Computed values

When Ti5Ru (P63/mmc) is calculated with r2SCAN meta-GGA, the EFG V_zz (Ru) is 13.8 ×10²¹ V/m², the quadrupole asymmetry parameter for ruthenium is 0.00, the magnitude of the Ru quadrupole coupling constant is 153 MHz and the Ru NQR frequency ν_NQR (highest line) is 45.9 MHz.
When La2PtGa10 (I4/mmm) is calculated with r2SCAN meta-GGA, the mean atomic volume is 19.6 Å³/atom.
We ran r2SCAN meta-GGA on YMgCo4 (F-43m) and found that its EFG V_zz (Y) is 0.00 ×10²¹ V/m², its EFG V_zz (Mg) is 0.00 ×10²¹ V/m², its EFG V_zz (Co) is -2.21 ×10²¹ V/m², its quadrupole asymmetry parameter for cobalt is 0.00, its magnitude of the Co quadrupole coupling constant is 22.5 MHz and its Co NQR frequency ν_NQR (highest line) is 4.82 MHz.
When conduction-band electrons in benitoite-type BaSi4O9 is calculated with HSE06 + spin-orbit coupling, the Seebeck coefficient S at T = 600 K and doping concentration 1e+18 cm⁻³ is -524 μV K⁻¹, the Seebeck coefficient S at T = 600 K and doping concentration 1e+19 cm⁻³ is -327 μV K⁻¹, the Seebeck coefficient S at T = 600 K and doping concentration 1e+20 cm⁻³ is -148 μV K⁻¹ and the Seebeck coefficient S at T = 600 K and doping concentration 1e+21 cm⁻³ is -59 μV K⁻¹.
When In8Te2Se3S3 (Cm) is calculated with HSE06+D3(BJ), the computed band-gap energy is 1.15 eV.
We ran r2SCAN meta-GGA on a (101)-oriented Nb3Au2 surface (I4/mmm) (outermost layer half a layer of Nb, subsurface Au, Nb and Nb) and found that its isotropic surface stress f (tensile positive) is 2.0 N/m.
When RbNpN2 (C2/m) is calculated with r2SCAN meta-GGA, the mean atomic volume is 18.6 Å³/atom.
We ran r2SCAN meta-GGA on orthorhombic Ti3Sn and found that its cell length a is 5.732 Å, its b-axis length is 10.50 Å, its lattice constant c is 4.735 Å, its mass density is 6.117 g cm⁻³ and its average nearest-neighbor distance is 2.818 Å. In the lab, it shows a = 5.87, b = 10.37, c = 4.76 Å (93 K, powder X-ray diffraction, on the paper's own axes). In the lab, Ti3Sn (P63/mmc) shows a density of 6 g/cm³.
We ran HSE06 hybrid DFT on the (C_{N} + Ga_{Al}) complex in AlN (remark: C_N–Ga_Al(+5) may not be converged; C_N(+5) may not be converged) and found that its E_b (Fermi energy at the valence band edge, energy cost of separating the pair) is 0.94 eV.
When Li2W4O8I3Br7 (P-1) (temperature: 300) is calculated with Boltzmann equation in r²SCAN+rVV10, the isotropic average of the lattice thermal conductivity tensor at room temperature (Boltzmann transport, r2SCAN meta-GGA) is 2.21 W/(m·K), the average phonon linewidth-to-frequency ratio at room temperature from the Boltzmann transport equation with r2SCAN is 7.30 % and the fraction of the phonon thermal conductivity carried by interband tunneling at room temperature (r2SCAN BTE) is 17.00 %.
We ran GGA-PBEsol on Se_{Cl} in CsClF2 (C2/m) (1 in 8) and found that its computed max. energy gap near E_F is 1.919 eV and its computed gap between the highest occupied and lowest unoccupied levels is 0.227 eV.
We ran r²SCAN+rVV10 on Tl2InSbCl6 (R3) and found that its formation enthalpy is -1.11 eV/atom.